At the r2SCAN+rVV10 level, HgIn2SnP4 (space group P-42m) shows an atomic volume of 25.3 Å³/atom.
According to r2SCAN with spin–orbit coupling, holes in rhombohedral ScInS2 (space group No. 160) (remark: The undoped crystal's own electrons and holes change the coefficient by 10 μV/K or more up to 10¹⁸ per cm³ at 600 K and up to 10¹⁹ at 900 K, and the second set's often at heavier doping and lower temperature too. Those values hang on the gap, and on giving electrons and holes the same relaxation time. r2SCAN usually makes a gap too narrow. HSE06 gives these bands a gap of 0.88 eV) has a Seebeck coefficient at 600 K and a carrier concentration of 1e+18 cm⁻³ of 370 μV/K, a Seebeck coefficient at 600 K and a carrier concentration of 1e+19 cm⁻³ of 281 μV/K and a Seebeck coefficient at 600 K and a carrier concentration of 1e+20 cm⁻³ of 112 μV/K.
At the rVV10 level, stibnite (antimony trisulfide) shows an atomic volume of 25.5 Å³/atom. Experiment gives it a volume of 24.25 Å³/atom (diffraction).
At the r2SCAN level, tetragonal Mg4HgCd3Zn4As8 (space group No. 80) shows a magnetic moment per atom of 0.00 μ_B/atom.
At the HSE06 level, monoclinic NaBa2CoN3 (space group No. 11) shows a computed energy band gap of 0.43 eV.
According to r2SCAN, orthorhombic Ra2HgF8 (space group No. 71) has a net spin magnetisation including spin-orbit coupling of 0.67 μB per formula unit.
At the r2SCAN+U level, Ca2MnInO5 (space group P21) (at 300 K) shows a median group velocity of heat-carrying phonons along the direction of lowest thermal conductivity of 1.9 km s⁻¹ and a median relaxation time τ of the heat carriers in the most thermally resistive direction of 3.9 ps.
At the r2SCAN level, tetragonal Mg2ZrCu (space group No. 99) shows an atomic volume of 19.5 Å³/atom.
At the r2SCAN+rVV10 shifted to the HSE06 gap level, C4H14GaN (space group Pnma) shows a n(0) of 1.58, an ε_inf of 2.49, a n(589 nm) of 1.60, a double refraction at long wavelengths of 0.019, a birefringence (λ = 589 nm) of 0.021 and an Abbe no. of 47.
At the r2SCAN+rVV10 level, tetragonal La4AsSe3 (space group No. 139) shows a C11 of 185 GPa, a C12 of 20.6 GPa, a C13 of 20.4 GPa, a C33 of 185 GPa, a C44 of 23.4 GPa and a C66 of 23.9 GPa.
According to r2SCAN+rVV10, NbTe2(20-1) (C2/m)/Zr(0001) (P63/mmc) has an ideal work of separation (W_sep) of 2.00 J/m2, a shortest interfacial contact distance of 2.82 Å and a CPD of 0.66 eV.
At the r2SCAN+rVV10 with HSE06 band edges level, the HfO2(110) (Fm-3m)/Lu2O3(110) (Ia-3) interface shows a valence band step from Lu2O3 to HfO2 of 0.48 eV and a conduction band step from Lu2O3 to HfO2 of 0.20 eV.
At the r2SCAN+rVV10 level, amorphous La0.31Te0.69O1.84 (remark: a learned potential made the glass) shows a k_min(300 K) in the Cahill-Pohl model of 0.56 W/(m·K), a high-temperature minimum thermal conductivity (Cahill model) of 0.59 W/(m·K), a longitudinal wave velocity of 3.27 km s⁻¹ and a shear wave speed of 1.80 km s⁻¹.
According to HSE06 with spin–orbit coupling, CB electrons in 9R-barium metasilicate has a Seebeck coefficient at 300 K and a carrier concentration of 1e+18 cm⁻³ of -384 μV/K, a Seebeck coefficient at 300 K and a carrier concentration of 1e+19 cm⁻³ of -196 μV/K and a Seebeck coefficient at 300 K and a carrier concentration of 1e+20 cm⁻³ of -61 μV/K.
According to r2SCAN, cubic ZnZr2Se4 (space group No. 227) has a CIE 1976 lightness of 58, a CIELAB a* of -14, a CIELAB b* of -3 and a CIELAB chroma of 14.
At the DD-RSH-CAM with spin-orbit coupling level, orthorhombic silver niobate (space group No. 57) (geometry: r2SCAN) shows a computed smallest direct gap of 3.95 eV. Experiment gives AgNbO3 (Pbcm) a band gap of 2.8 eV (polycrystal, UV-vis absorption).